Benchmark for B2 CsCl

Entropy at 300 K
- calculated, PET-OMAD-S (machine-learned potential): 102.8 J/(K mol CsCl)
- calculated, DFT-PBEsol: 102 J/(K mol CsCl)
- calculated, DFT (LDA): 95.9 J/(K mol CsCl)
- measured: 101 J/(mol K) (standard entropy, 298.15 K, evaluated compilation)
- measured: 101.17 J/(mol K) (standard entropy, 298 K)
- measured: 100 J/(mol K) (standard entropy, CsCl type, 298 K)

Young's modulus
- calculated, optB88-vdW: 29.9 GPa
- calculated, DFT-PBE: 19.15 GPa
- calculated, DFT (LDA): 35.74 GPa
- calculated, PET-OMAD-S (machine-learned potential): 26.44 GPa
- calculated, hybrid DFT (HSE06): 21.4 GPa
- calculated, RPBE: 10.3 GPa
- calculated, BEEF-vdW: 17.1 GPa
- calculated, vdW-DF-cx: 29.5 GPa
- calculated, BLYP: 13.8 GPa
- calculated, DFT (r2SCAN): 27.3 GPa
- calculated, DFT-PBEsol: 27.27 GPa
- calculated, PBE0: 21.9 GPa
- calculated, SCAN: 32 GPa
- calculated, r²SCAN+D4: 28.5 GPa
- measured: 25.17 GPa (CsCl structure, polycrystal, 298 K, Voigt-Reuss-Hill average of single-crystal constants, from single-crystal elastic constants)
- measured: 25 GPa (cubic, polycrystal, 293 K)

Cohesive energy
- calculated, r²SCAN+rVV10: 3.39 eV/atom
- calculated, DFT-PBE: 3.03 eV/atom
- calculated, DFT (r2SCAN): 3.24 eV/atom
- measured: 3.23 eV per atom

Transverse speed of sound
- calculated, DFT-PBEsol: 1.614 km/s
- calculated, optB86b-vdW: 1.72 km/s
- calculated, DFT (r2SCAN): 1.66 km/s
- calculated, LAK: 1.74 km/s
- calculated, r²SCAN+D3: 1.72 km/s
- calculated, vdW-DF2: 1.62 km/s
- calculated, r²SCAN+D4: 1.69 km/s
- calculated, r²SCAN+D3(BJ): 1.757 km/s
- calculated, revPBE: 1.13 km/s
- calculated, MS2: 1.6 km/s
- calculated, DFT (LDA): 1.78 km/s
- calculated, vdW-DF3-opt2: 1.73 km/s
- calculated, revPBE+D3: 1.47 km/s
- calculated, DFT-PBE: 1.41 km/s
- measured: 1.585 km/s (CsCl structure, polycrystal, derived from elastic constants and density, VRH average)
- measured: 1.586 km/s (CsCl type, 298 K, Hill average from single-crystal constants, ultrasonic pulse)
- measured: 1.594 km/s (CsCl type, 286 K, Hill average from single-crystal constants, ultrasonic pulse)
- measured: 1.576 km/s (CsCl type, 293 K, Hill average from single-crystal constants, ultrasonic pulse)

Heat capacity at 300 K
- calculated, DFT (LDA): 52.36 J/(K mol CsCl)
- calculated, PET-OMAD-S (machine-learned potential): 54.46 J/(K mol CsCl)
- calculated, PBEsol, quasi-harmonic to first order, at constant pressure, with the electrons' part, if any: 54.6 J/(K mol CsCl)
- calculated, DFT-PBEsol: 54.16 J/(K mol CsCl)
- measured: 52.44 J/(mol K) (heat capacity, 298 K)

Electronic dielectric constant
- calculated, DFT (r2SCAN): 2.72
- calculated, hybrid DFT (HSE06): 2.63
- calculated, PBE0: 2.63
- calculated, DFT-PBEsol: 2.978
- calculated, DFT-PBE: 2.74
- calculated, r²SCAN+D3: 2.74
- calculated, PBE+D4: 2.929
- calculated, r²SCAN and r²SCAN+rVV10: 2.77
- calculated, r²SCAN+rVV10 and r²SCAN: 2.77
- calculated, HSE06, on the structure from r²SCAN+rVV10: 2.74
- calculated, DFT (LDA): 3.17
- calculated, r²SCAN, on the r²SCAN+rVV10 structure: 2.77
- calculated, r²SCAN0: 2.63
- calculated, r²SCAN+rVV10 with independent particles and r²SCAN+rVV10's gap, on the r²SCAN+rVV10 structure: 2.99
- measured: 2.6 (CsCl type, infrared reflectivity oscillator fit)
- measured: 2.63 (290 K)